monoclinic Fr2RaI4 in C2/m, no. 12 by r2SCAN+rVV10 -> volume 53.2 Å³/atom
orthorhombic KTlTe in Pnma, no. 62 by r2SCAN+rVV10 -> volume 36.0 Å³/atom
monoclinic MoB2O6 in P2, no. 3 by r2SCAN -> volume 12.4 Å³/atom
hexagonal HfO in P-62m, no. 189, [11-20] axis strained uniaxially by -3% by HSE06 -> volume 12.2 Å³/atom
trigonal MgBe2(PO4)2 in P-3, no. 147 by r2SCAN -> volume 9.9 Å³/atom
monoclinic La2Ir2RhHg in C2/m, no. 12 by PBEsol -> volume 19.6 Å³/atom
triclinic Mg2Pd3Ti2O12 in P-1, no. 2 by r2SCANh -> volume 11.0 Å³/atom
hexagonal Tl2HfSi3O9 in P63/m, no. 176 by r2SCAN -> volume 14.5 Å³/atom
rhombohedral Li2Pr2Cu15 in R-3m, no. 166 by r2SCAN -> volume 14.0 Å³/atom
monoclinic CaBO2(OH) in P21, no. 4 by r2SCAN -> volume 10.7 Å³/atom [observed: CaBO2(OH) (P21/c): volume 10.61 Å³/atom (diffraction)]
rhombohedral Sc4Ru3Ge in R-3m, no. 166 by r2SCAN -> volume 16.7 Å³/atom
BeGeN2 in I-42d by r2SCAN+U -> volume 9.2 Å³/atom